Calculated properties

crystal, symmetry, system, functional, remark, result, observed
GdAcV₂O₈, I4̄m2, -, r2SCAN meta-GGA, -, Vzz at the Gd nucleus -1.84 ×10²¹ V/m²; Gd quadrupolar asymmetry parameter ηQ 0.00; Gd quadrupolar coupling constant CQ (absolute value) 56.7 MHz; highest zero-field quadrupole resonance frequency of the Gd nuclei 28.3 MHz; Vzz at the Ac nucleus 6.37 ×10²¹ V/m²; Ac quadrupolar asymmetry parameter ηQ 0.00, -
AlB2-type zirconium boride, P6/mmm, -, HSE06 hybrid DFT, -, bulk modulus B 252 GPa, "bulk modulus 240.1 GPa (single crystal, 300 K, rectangular parallelepiped resonance)"
L12 Ni₃In, -, uniaxial [001] strain of +2.4%, DFT (PBEsol), -, lowest optical phonon frequency at Γ (imaginary shown as negative) 125.1 1/cm, -
ReO3-type molybdic oxide, Pm3̄m, -, r2SCAN meta-GGA, -, energy offset between the first and second valence bands 0.00 eV, -
W2ZrMoS8, P3m1, on the lattice of W2TiMoS8, rev-vdW-DF2, -, density of electronic states g(E) within roughly 0.4 eV on either side of the Fermi level 0.143 states/eV per atom, -
As₂Te₃O₁₁, P1̄, holes, HSE06+SOC, -, peak τ-scaled power factor σS²/τ at 300 K 7.9 ×10¹⁰ W/(m K² s); peak τ-scaled power factor σS²/τ at 600 K 17 ×10¹⁰ W/(m K² s); peak τ-scaled power factor σS²/τ at 900 K 21 ×10¹⁰ W/(m K² s), -
Cd₂HgZn₃S₆, P3m1, "chlorine substituting for sulfur (next to 1 Hg and 3 Zn), 1/18 substitution", r2SCAN+D3(BJ)-ATM, "doubtful: the moment doesn't fit the electron count, so bands are partly filled on this k-mesh", total spin moment ms of the cell 0.522 μB; maximum site-projected spin moment 0.038 μB, -
SbSeS₅, P1, -, r2SCAN+SOC, -, valence-band spin splitting 36 meV; coefficient α of the SOC-induced valence-band spin splitting 0.22 eV Å; spin splitting ΔCB 33 meV, -
Mg₄NiO₅, R3̄m, temperature: 300, Boltzmann equation in r2SCAN+U, without scattering by spins, "lattice thermal conductivity along the least conductive direction at 300 K (BTE, r2SCAN+U) 13.50 W/m·K", -
cubic barium zirconium oxide, Pm3̄m, -, r2SCAN0, -, calculated band gap Eg 5.88 eV, band gap 5.3 eV (cubic perovskite)
Na₆(SO₄)₂ClF, Fm3̄m, T/K = 300, r2SCAN meta-GGA, -, median mean free path of heat carriers 5.6 nm; median velocity of the phonons responsible for heat conduction 3.0 km s⁻¹, -
Ba₃O₂At₂, C2/m, -, r2SCAN+SOC, -, r²SCAN energy gap with spin-orbit interaction 2.64 eV, -
Sr₃SSe₂, P3̄m1, "+1% [11̄00] uniaxial strain, lateral dimensions fixed", HISS, -, lowest optical phonon frequency at Γ (imaginary shown as negative) 77.93 1/cm, -
Cd₃Cu, Pmm2, fixed Ag₃Cu cell, DFT-LDA, -, density of electronic states g(E) within roughly 0.2 eV on either side of the Fermi level 0.214 states/eV per atom; Drude plasma energy ħω_p averaged over directions 8.723 eV; ⟨ρλ⟩ (orientational average) 9.630 10⁻¹⁶ Ω m², -
Nb₆Mn₅Ru, Immm, -, DFT (PBEsol), without LO-TO splitting, highest phonon wavenumber at q = 0 (without LO–TO splitting) 267 1/cm, -
Rb2SnAs2, Ibam, electrons, HSE06+SOC, -, peak τ-scaled power factor σS²/τ at 300 K 18 ×10¹⁰ W/(m K² s); peak τ-scaled power factor σS²/τ at 600 K 37 ×10¹⁰ W/(m K² s); peak τ-scaled power factor σS²/τ at 900 K 53 ×10¹⁰ W/(m K² s), -
MgZnSe₂, P3m1, -, r2SCAN+rVV10, -, shear modulus 21.0 GPa; E-modulus 56.2 GPa; Poisson coefficient 0.34; crystal density 4.24 g cm⁻³; K 57.8 GPa; universal anisotropy index (5G_V/GR + KV/KR − 6) 0.25, -
Sc₂Al₃, P4/m, -, PET-MAD-S 1.6 (machine-learned potential), without LO-TO splitting, highest phonon wavenumber at q = 0 (without LO–TO splitting) 318 1/cm, -
NaCoZnH6, P312, -, r2SCAN meta-GGA, -, dNN(Co–H) 1.53 angstrom; dNN(Zn–H) 1.83 angstrom; dNN(Na–H) 2.23 angstrom, -
Sr3Zn9Al2, Immm, -, r2SCAN meta-GGA, -, Sr-4d N(EF) per eV per Sr atom 0.69; Zn-3d N(EF) per eV per Zn atom 0.007; Al-3p N(EF) per eV per Al atom 0.37, -
Nb₂Ni₉Ag, P4/mmm, -, r2SCAN meta-GGA, -, electron occupation of the 4d subshell per niobium atom 4.4; barycentre of the filled part of the Nb 4d band referenced to the Fermi energy -3.56 eV; electron occupation of the 3d subshell per nickel atom 8.8; barycentre of the filled part of the Ni 3d band referenced to the Fermi energy -2.06 eV; electron occupation of the 4d subshell per silver atom 9.8; barycentre of the filled part of the Ag 4d band referenced to the Fermi energy -5.14 eV, -
hexagonal YCuO₂ (101̄0)/monoclinic SrSiO₃ (111̄), -, -, r2SCAN+rVV10, -, work of separation per unit area 1.04 J m⁻²; shortest film–substrate distance 2.26 angstrom; interface dipole barrier 0.767 eV, -
Fr₂PoO₃, P3̄, -, r2SCAN+rVV10, -, m* of holes parallel to the (001) plane 4.9 m₀; effective mass of holes in the c direction 2.7 m₀, -
CsC₄O₃SF₉, P2₁, -, r2SCAN meta-GGA, -, NLO coefficient d_powder 0.16 pm/V; largest second-harmonic generation d coefficient for all-parallel polarisations 0.29 pm/V; Miller's rule coefficient Δ 0.137 pm/V, -
C₆Br₃F₃, C2/c, -, GLLB-SC, -, calculated band gap Eg 4.61 eV, -
KBaSb, P6₃/mmc, -, PET-OMAD-S (machine-learned potential), -, lowest optical phonon frequency at Γ (imaginary shown as negative) 62.16 1/cm; average lattice thermal conductivity at 300 K 1.129 W/m·K; lattice contribution to the thermal conductivity normal to the c axis at 300 K 1.010 W/m·K; κL along the c axis at 300 K 1.365 W/m·K; average κL at 300 K (isotopically pure) 1.132 W/m·K, -
Ca₃Pt₉GeB₂, P3̄m1, -, r2SCAN meta-GGA, -, R at λ = 450 nm 53 %; R at λ = 550 nm 62 %; R at λ = 633 nm 58 %; R at λ = 650 nm 58 %, -
BaSr₂Hf₂O₇, I4/mmm, -, r2SCAN meta-GGA, -, calculated direct gap Eg^dir 4.31 eV; calculated Eg^SOC 4.16 eV, -
HfMn2Ni9, P4/mmm, -, r2SCAN meta-GGA, "metallic, and in good metals electrons carry most of the heat", Pugh ratio (K/G) 1.98; longitudinal speed of sound 5.68 km s⁻¹; shear-wave speed cs 3.12 km s⁻¹; Debye-averaged speed of sound 3.48 km s⁻¹; characteristic Debye temperature Θ 456 K; glass limit of κ_lat 1.3 W/m·K, -
BaSm2Se4, Pnma, -, r2SCAN+rVV10 shifted to the HSE06 gap, -, refractive index along the a axis at 589 nm 2.66; index of refraction along b at a wavelength of 589 nm 2.75; real part of the refractive index for E ∥ c at 589 nm 2.73, -
Ba2PbTeO6, C2/m, -, r2SCAN meta-GGA, -, me* 0.43 m₀, -
NaHoSe₂, R3̄m, -, r2SCAN+rVV10 shifted to the HSE06 gap, -, long-wavelength refractive index 2.35; high-frequency dielectric constant ε∞ 5.54; refractive index at a wavelength of 589 nm 2.50; static electronic birefringence 0.129; birefringence (λ = 589 nm) 0.172; Abbe number 12, -